First-principles data

Within r²SCAN, TaAgS2 (P6_3/mmc) is found to have a partial DOS of Ag 4d states at EF per eV and Ag atom of 0.014, a partial DOS of Ta 5d states at EF per eV and Ta atom of 0.32 and a partial DOS of S 3p states at EF per eV and S atom of 0.037.
Al3Mn20C6 (Fm-3m) (double counting: fixed, bands: r2scan, kelvin: 600) was studied in r²SCAN+DMFT at 600 K with a fixed double counting, paramagnetic, where its paramagnetic DMFT band gap equals 0.0 eV, its maximum persistent local magnetic moment along one axis in the paramagnetic state (DMFT) equals 1.21 Bohr magnetons and its largest equal-time local moment along one axis in DMFT equals 2.32 Bohr magnetons.
Zn2HgS2Te (P3m1) was studied in Stillinger-Weber (force field), where its C44 equals 21.85 GPa, its polycrystalline Poisson's ratio ν (Hill average) equals 0.360, its polycrystalline longitudinal elastic wave velocity vl equals 4.621 km/s, its aggregate shear-wave velocity VS equals 2.160 km/s and its θD from elastic constants equals 250.6 K.
PtSc (Pnma) was studied in r²SCAN, where its imaginary part of the dielectric constant due to interband transitions at 3 eV equals 14 and its imaginary part of the dielectric constant due to interband transitions at 5 eV equals 11.
Within r²SCAN+rVV10, a (10-14) slab of thallium bismuth telluride (R-3m) (Te-terminated, with TlBi beneath) is found to have a surface energy σ of 0.34 J m⁻².
Within RPBE against the same mixture relaxed again, HfMnZn2 (P63mc) (compare: mixture) is found to have a RPBE energy relative to the mixture of competing phases of 17 meV per atom.
zincblende aluminum arsenide (F-43m) (+1% biaxial strain in the (111) plane) was studied in r²SCAN+D4, where its total (electronic + ionic) dielectric constant equals 10.3. Experimentally, unstrained AlAs (F-43m) has a static permittivity of 10.06 (300 K, derived from the measured refractive index).
A neutral Rh-site vacancy in Au2RhSc (P4/mmm) (32-atom cell) was studied in HSE06, where its density of states within about 0.4 eV of the Fermi energy equals 0.252 states/eV per atom.